Computed values

ordered LaIn₀.₂₅Ga₀.₇₅ (R3̄m, #166), (112̄0) face, 8.0 Å thin film; DFT-HSE06 (remark: doubtful: it includes the strain energy of another functional's geometry); surface energy γ: 0.96 J/m^2
Ti4Co3Ir (R-3m); DFT-r2SCAN; mean atomic volume: 13.8 Å3/atom
Rh₂Pd (P3̄m1, #164); PET-OMat-S (machine-learned potential); mean atomic volume: 14.4 Å3/atom
UBr2F2 (C2/m); r2SCAN+rVV10; E_VBM − E_VBM(opposite spin): 1.22 eV; fully spin-polarised energy range at the bottom of the conduction band: 0.88 eV
Ag2CuS2 (Immm); DFT-r2SCAN; avg. Bader vol. (Ag): 20.1 Å^3; avg. Bader vol. (Cu): 15.8 Å^3; avg. Bader vol. (S): 21.8 Å^3
Hf₅Al (Cmmm, #65); DFT-r2SCAN; hyperbolic window width: 0.00 eV; avg. Im ε_inter for λ from 800 to 2500 nm: 48
BaMg₂Si (P4/nmm, #129); DFT-r2SCAN; EFG tensor eigenvalue Vzz for Ba: 9.68 ×10²¹ V/m²; asymmetry parameter η of the Ba EFG tensor: 0.00; magnitude of the Ba quadrupole coupling constant: 55.2 MHz; highest nuclear quadrupole resonance frequency of barium: 27.6 MHz; EFG tensor eigenvalue Vzz for Si: 2.61 ×10²¹ V/m²; asymmetry parameter η of the Si EFG tensor: 0.00
Hf₂IrGe (P2₁/m, #11); DFT-r2SCAN; imaginary part of the interband dielectric function at 0.5 eV: 40; imaginary part of the interband dielectric function at 0.75 eV: 27; imaginary part of the interband dielectric function at 1 eV: 24; imaginary part of the interband dielectric function at 1.25 eV: 25; imaginary part of the interband dielectric function at 1.5 eV: 21; imaginary part of the interband dielectric function at 2 eV: 18
CaSb2Te4 (R-3m); DFT-HSE06; calculated minimum direct band gap: 0.87 eV
Mg₄Cd₂TeSe₅ (P1, #1), uniaxially strained by +1% along [001]; DFT-PBEsol; ε(0): 8.5
CrRu₃ (Pm3̄m, #221), same cell size and shape as CrCo₃; MACE-MPA-0 (machine-learned potential); aggregate compressional wave velocity VP: 9.183 km s⁻¹; polycrystalline shear wave velocity: 4.374 km s⁻¹; Debye temperature derived from elastic moduli: 659.6 K
ZrNBr/GeS bilayer; r2SCAN+rVV10 with HSE06 band edges (remark: this method failed a lab check: barrier for holes); Ev(bottom layer) - Ev(top layer): 1.54 eV
GaBPAs (R3m, #160), +2.4% biaxial strain parallel to (0001), zero out-of-plane strain; DFT-HSE06; calculated smallest valence-to-conduction band gap at the same k-point: 1.716 eV; total energy per atom referenced to zero strain: 14.82 meV atom⁻¹; mean in-plane stress (negative in compression): 5.632 GPa
film of NiSi₂ (110) on AlGaN₂ (100) [wurtzite (11-20)]; r2SCAN+rVV10 (remark: this method failed a lab check: work of separation); ideal work of separation: 2.13 J/m^2
film of Ge (100) on HgCdTe₂ (001) [zincblende (100)]; r2SCAN+rVV10; ideal work of separation: 0.73 J/m^2; d_min (film–substrate): 2.54 Å; dipole-induced potential shift at the interface: 0.17 eV
Sr7Ga16CrTe16Se16 (P2); DFT-r2SCAN; enthalpy of formation: -0.97 eV atom⁻¹
ScZrPdAu (F4̄3m, #216); DFT-r2SCAN; volume-normalized absorption cross section of a small nanosphere in water (400–700 nm): 27 μm²/μm³; volume-normalized absorption cross section of a small nanosphere in water (700–1350 nm): 7.0 μm²/μm³
CaAs2O6 (P-31m), C on O's site; r2SCAN with HSE06 band edges (remark: further charges may be stable); (2+/4+) charge transition level above the VBM: 2.35 eV; (2+/4+) charge transition level below the CBM: 3.36 eV; (1+/2+) charge transition level above the VBM: 2.81 eV; (1+/2+) charge transition level below the CBM: 2.90 eV; (0/1+) charge transition level above the VBM: 2.94 eV; (0/1+) charge transition level below the CBM: 2.77 eV
LaPt₂Cu (R3̄m, #166); DFT-r2SCAN; L*: 79; CIELAB a*: 0.00; b* value: 2; chroma (C*ab): 2
VAu₄ (C2/m, #12), +3% equibiaxial strain in (100); rev-vdW-DF2; density of states N(E) averaged over approximately EF ± 0.4 eV: 0.790 states/eV per atom; largest local spin magnetic moment μ_spin: 2.097 μB; vs measured: unstrained VAu4 (I4/m): ordered moment = 1 μB (for V, pulsed-field magnetization)
LuNbS₄ (C2/c, #15); DFT-r2SCAN; enthalpy of formation: -1.49 eV atom⁻¹
ordered ZnSe₀.₈S₀.₂ (R3m, #160), conduction electrons; r2SCAN + spin-orbit coupling; Seebeck coefficient α for a doping density of 1e+18/cm³ at room temperature: -248 μV/K; Seebeck coefficient α for a doping density of 1e+19/cm³ at room temperature: -90 μV/K; Seebeck coefficient α for a doping density of 1e+20/cm³ at room temperature: -24 μV/K
KLiUSe3 (P21/m); r2SCAN+rVV10; density of states at the Fermi level: 0.43 per eV per atom
LaAuSi (Immm); DFT-r2SCAN; imaginary part of the interband dielectric function at 0.5 eV: 35; imaginary part of the interband dielectric function at 0.75 eV: 36; imaginary part of the interband dielectric function at 1 eV: 25; imaginary part of the interband dielectric function at 1.25 eV: 26; imaginary part of the interband dielectric function at 1.5 eV: 22; imaginary part of the interband dielectric function at 2 eV: 13